As measured, BN (hexagonal (h-BN), P63/mmc) has a smallest direct gap of 6.45 eV (film, doped, 300 K, photocurrent excitation spectroscopy). GW (G₀W₀@PBE) predicts that cubic BN (F-43m, #216) (biaxial ε<sub>∥</sub> = +1.5%, (001) plane) has a theoretical smallest direct gap of 10.68 eV.

PBE+D3(BJ) predicts that tetragonal HgMgS<sub>2</sub> (P-4m2, #115) has a theoretical smallest direct gap of 1.085 eV.

DFT (PBE) predicts that tetragonal CaO<sub>6</sub>SrZr<sub>2</sub> (P4/mmm, #123) has a theoretical smallest direct gap of 3.632 eV.

PBE0@PBE gives LiNCO (R3m) a theoretical smallest direct gap of 7.225 eV.

HSE06 hybrid DFT predicts that Na2PtH4 (I4/mmm) (+2% biaxial strain in the (001) plane, other dimensions held) has a theoretical smallest direct gap of 3.275 eV.

Experimentally, CuI (F-43m) has a band gap of 3.1 eV (γ, direct). HSE03 predicts that zincblende CuI has a theoretical smallest direct gap of 2.426 eV.

HSE06 hybrid DFT gives Li2CN2 (I4/mmm) a theoretical smallest direct gap of 4.927 eV.

PW91 gives ZrSn3S8 (R-3m) a theoretical smallest direct gap of 0.742 eV.

optB88-vdW gives the TlSe-type InTe<sub>2</sub>Tl (101) surface (film thickness 8.1 Å) (remark: doubtful: the cells may differ in a second way, such as a distortion that only some of them made, so their differences needn't come from the stated change) a theoretical smallest direct gap of 1.079 eV.

HSE06@PBE gives the hexagonal Ge<sub>3</sub>Si (10-10) surface (P6<sub>3</sub>mc, #186) (10.4 Å layer with hydrogen surface passivation) a theoretical smallest direct gap of 1.443 eV.

rev-vdW-DF2 gives ZnSnO2 (Pm) a theoretical smallest direct gap of 1.436 eV.

Experimentally, Al2GaN3 (alloy, P63mc) has a band gap of 4.87 eV (film, optical transmittance and reflectance). HSE06@PBE gives tetragonal Al<sub>2</sub>GaN<sub>3</sub> (I4/mmm, #139) (under uniaxial strain of +2% in the [100] direction) a theoretical smallest direct gap of 4.424 eV.

DFT (PBE) predicts that chalcopyrite-type N<sub>2</sub>NaP (biaxial ε<sub>∥</sub> = +1.5%, (001) plane) has a theoretical smallest direct gap of 4.815 eV.

In experiments on BiI (C2/m), the band gap is 0.14 eV (ARPES on cleaved). HSE06 hybrid DFT gives β-BiI (C2/m) (+1.5% biaxial strain in the (001) plane) a theoretical smallest direct gap of 0.966 eV.

HSE06 hybrid DFT gives tetragonal BO<sub>4</sub>V (I-4, #82) (at 6 gigapascals) a theoretical smallest direct gap of 4.597 eV.

r2SCAN meta-GGA predicts that a two-dimensional crystal of MoS<sub>2</sub>Te<sub>2</sub>W (isotropic in-plane strain of +1%) has a theoretical smallest direct gap of 1.262 eV.

HSE06@PBE gives orthorhombic O<sub>4</sub>SiSn (Pmma, #51) (at 4.5 gigapascals) a theoretical smallest direct gap of 4.487 eV.

vdW-DF-C09 gives cubic CaF<sub>6</sub>Si (Fm-3m, #225) a theoretical smallest direct gap of 7.351 eV.

PBE0@PBE predicts that PbSb2O6-type CaO<sub>6</sub>Sb<sub>2</sub> has a theoretical smallest direct gap of 5.663 eV.

When BP (F-43m) is measured, the smallest direct gap is 4.25 eV (film, photo- and electroreflectance). rev-vdW-DF2 gives orthorhombic BP (Fmm2, #42) (remark: doubtful: the gap is so narrow that the bands may be crossed or inverted) a theoretical smallest direct gap of 0.875 eV.

HSE06@PBE predicts that hexagonal La<sub>2</sub>O<sub>2</sub>S (at 6 gigapascals) has a theoretical smallest direct gap of 4.970 eV.

DFT (PBE) gives orthorhombic O<sub>6</sub>PbSrZr<sub>2</sub> (Pmm2, #25) (biaxial ε<sub>∥</sub> = +0.8%, (010) plane) a theoretical smallest direct gap of 3.412 eV.

GW (G₀W₀@PBE) gives cubic K<sub>2</sub>S (Fm-3m, #225) (at 6 gigapascals) a theoretical smallest direct gap of 5.162 eV.

PBE0@PBE predicts that tetragonal BaO<sub>2</sub> (+2.4% equibiaxial strain in (001), other strain components zero) has a theoretical smallest direct gap of 4.587 eV.

GFN1-xTB (tight binding) predicts that tetragonal B<sub>2</sub>NP (P-4m2, #115) (biaxial ε<sub>∥</sub> = -1%, (001) plane) has a theoretical smallest direct gap of 3.164 eV.

HSE06 hybrid DFT gives trigonal Se<sub>4</sub>SnZr (P-3m1, #164) a theoretical smallest direct gap of 1.584 eV.

DFT-LDA predicts that trigonal Be<sub>2</sub>CaP<sub>2</sub> (P-3m1, #164) has a theoretical smallest direct gap of 1.272 eV.

GFN1-xTB (tight binding) gives tetragonal C<sub>2</sub>GeSi (P-4m2, #115) (biaxial ε<sub>∥</sub> = +2%, (100) plane) a theoretical smallest direct gap of 3.008 eV.

GW (G₀W₀@LDA) gives antifluorite Li<sub>2</sub>Se (Fm-3m, #225) a theoretical smallest direct gap of 4.992 eV.

In experiments on In0.5Ga0.5N (alloy, wurtzite, P63mc), the band gap is 1.75 eV (film, 295 K, optical absorption). PBE0@PBE gives GaInN2 (P-4m2) a theoretical smallest direct gap of 1.944 eV.

HSE06@PBE predicts that monoclinic Ge<sub>8</sub>S<sub>2</sub>Se<sub>5</sub>Te (Pm, #6) (under uniaxial strain of +2% in the [100] direction) has a theoretical smallest direct gap of 1.235 eV.

DFT (PBEsol) gives cubic CuLi<sub>2</sub>Sb (F-43m, #216) (+2% strain along [111], no Poisson relaxation) a theoretical smallest direct gap of 0.867 eV.